Compound & Symmetry & Case & measured & Theory & Remark & Result \\
\hline
C14H16CoO9 & P-1, #2 & - & - & r2SCAN+rVV10 & - & average Bader charge of Co 1.46 e; average Bader charge of H 0.28 e; average Bader charge of C 0.38 e; average Bader charge of O -1.24 e \\
Sn5Ge6C & Pm, #6 & - & - & MS-B86bl & doubtful: it includes the strain energy of another functional's geometry & E_form 0.32 eV per atom \\
intermetallic BaCaLa2Pt & P4/mmm, #123 & - & - & DFT (r2SCAN) & - & Fermi-level DOS projected onto Ba 5d orbitals (per eV per Ba atom) 1.05; Fermi-level DOS projected onto Ca 3d orbitals (per eV per Ca atom) 0.34; Fermi-level DOS projected onto La 5d orbitals (per eV per La atom) 1.15; Fermi-level DOS projected onto La 4f orbitals (per eV per La atom) 0.098; Fermi-level DOS projected onto Pt 5d orbitals (per eV per Pt atom) 0.12 \\
BiGeTe3 & C2/m, #12 & - & - & r2SCAN+rVV10 & - & intensity reflection coefficient at 450 nm 65 %; intensity reflection coefficient at 550 nm 67 %; intensity reflection coefficient at 633 nm 66 %; intensity reflection coefficient at 650 nm 65 % \\
ordered ZnSe0.8S0.2 & R3m, #160 & - & - & DFT (r2SCAN) & - & shear modulus 31 GPa; Young's modulus (Y) 81 GPa \\
Ni2GaSi3 (nickel gallium silicide) & C222_1, #20 & - & - & DFT (r2SCAN) & - & unscreened intraband plasma energy 4.79 eV; minimum unscreened ħω_p over polarizations 3.52 eV; ħω of the lowest plasmon 19.23 eV; percentage of solar radiation absorbed by an opaque slab 46 %; luminous transmittance T_lum for a 10 nm thin film 23 %; width of the hyperbolic frequency range 0.00 eV \\
CrOCl & Pmmn, #59 & - & a = 3.179 Å (on the paper's own axes) & vdW-DF3-opt2 & - & cell parameter a 3.159 angstrom; b-axis length 3.853 angstrom; lattice parameter c 7.683 angstrom \\
intermetallic TiZn5 & P2/m, #10 & - & - & SOGGA & - & calculated energy gap 0.00 eV \\
intermetallic MnPd4Pt4 & I4/mmm, #139 & - & - & DFT (r2SCAN) & - & unscreened intraband plasma energy 5.59 eV; minimum unscreened ħω_p over polarizations 5.51 eV; quasi-static Q_LSPR (−ε1/ε2) at 633 nm 0.56; percentage of solar radiation absorbed by an opaque slab 29 %; luminous transmittance T_lum for a 10 nm thin film 20 %; width of the hyperbolic frequency range 0.00 eV \\
As2SSe2 & R-3m, #166 & - & - & SevenNet-l3i5+D3(BJ) (machine-learned potential) & - & Hill shear modulus 27.38 GPa; E_Hill 70.79 GPa; elastic constant C11 103.5 GPa; elastic constant C12 36.54 GPa; elastic constant C13 42.61 GPa; elastic constant C33 69.62 GPa \\
Sn3SeS3 & Cmcm, #63 & - & - & r2SCAN+rVV10 & - & incompressibility 45 GPa \\
GdFeO3 & Pnma & - & - & r2SCAN+U shifted to the HSE06 gap & - & n∞ 2.23; high-frequency relative permittivity 4.95; RI at 589 nm 2.31; birefringence Δn at long wavelengths 0.038; double refraction for 589 nm light 0.045; Vd 19 \\
intermetallic Pt3CuAl2 (110) surface & P4/mmm, #123 & 8.0 Å thick film & - & HSE12s+SOC & doubtful: it includes the strain energy of another functional's geometry & γ_surf 1.64 J m⁻² \\
TiNb2As5 (titanium niobium arsenide) & C2/m, #12 & non-spin-polarized & - & r2SCAN+rVV10 & - & E_form -0.65 eV per atom \\
SrAgSi3 & I4mm & - & - & DFT (r2SCAN) & - & E_form -0.18 eV per atom \\
1T-HfS2 & P-3m1, #164 & 2D sheet, layer count 2 & - & rev-vdW-DF2 & - & hole effective mass mh* harmonically averaged over directions 0.257 m0 \\